{"compound": "MoP", "space_group": "P-6m2", "experiment": "highest zone-centre phonon 409 cm⁻¹ (single crystal, Raman at room temperature)", "method": "r2SCAN", "remark": "without LO-TO splitting", "top zone-centre optical mode [cm⁻¹]": 409}
{"compound": "magnesium cobalt oxide (MgCoO2)", "space_group": "P21/m", "method": "r2SCAN+U", "remark": "without LO-TO splitting", "top zone-centre optical mode [cm⁻¹]": 596}
{"compound": "AlB2LaO6", "space_group": "R-3", "method": "r2SCAN", "remark": "without LO-TO splitting", "top zone-centre optical mode [cm⁻¹]": 1265}
{"compound": "Zr-Pd-Ag compound Zr4PdAg", "space_group": "I422", "method": "r2SCAN", "remark": "without LO-TO splitting", "top zone-centre optical mode [cm⁻¹]": 237}
{"compound": "Al4As3P", "space_group": "P-4m2", "system": "+1% biaxial strain in the (001) plane", "method": "r2SCAN", "remark": "without LO-TO splitting", "top zone-centre optical mode [cm⁻¹]": 430}
{"compound": "CdSnS2", "space_group": "R-3m", "method": "PET-OMat-S (machine-learned potential)", "remark": "without LO-TO splitting", "top zone-centre optical mode [cm⁻¹]": 229}
{"compound": "Ba-Ca-Au-Ag compound BaCaAu2Ag2", "space_group": "P-3m1", "system": "at 8 GPa", "method": "SevenNet-l3i5 (machine-learned potential)", "remark": "without LO-TO splitting", "top zone-centre optical mode [cm⁻¹]": 188}
{"compound": "Ta-W-Co compound TaWCo6", "space_group": "I4mm", "method": "EAM (force field)", "remark": "without LO-TO splitting", "top zone-centre optical mode [cm⁻¹]": 286}
{"compound": "FeB-type BTi", "method": "HSE06", "remark": "without LO-TO splitting", "top zone-centre optical mode [cm⁻¹]": 792}
{"compound": "AuLaOS", "space_group": "Cmme", "method": "r2SCAN", "remark": "without LO-TO splitting", "top zone-centre optical mode [cm⁻¹]": 448}
{"compound": "Mg-Cu-In compound Mg3Cu2In", "space_group": "P4/mmm", "system": "+0.75% biaxial strain in the (001) plane", "method": "HSE06", "remark": "doubtful: this method may have relaxed the cell to another structure than the given one; without LO-TO splitting", "top zone-centre optical mode [cm⁻¹]": 260}
{"compound": "Ga2InPd3Rh3Zn3", "space_group": "Cmm2", "system": "at 4 GPa", "method": "PBEsol", "remark": "without LO-TO splitting", "top zone-centre optical mode [cm⁻¹]": 249}